CdSbS2Cl (space group Pnma) / r²SCAN+rVV10 / V/N: 23.3 Å³ per atom [observed: volume = 23.80 Å³/atom (293 K, diffraction)]
Cs2Na3TlO4 (space group Ibam) / r²SCAN / V/N: 20.0 Å³ per atom
K2NiF4-type Ba2SnO4 / GGA-PBEsol / V/N: 16.3 Å³ per atom [observed: volume = 16.17 Å³/atom (diffraction)]
YRh3Al (space group Pm-3m) / GGA-PBEsol / V/N: 17.6 Å³ per atom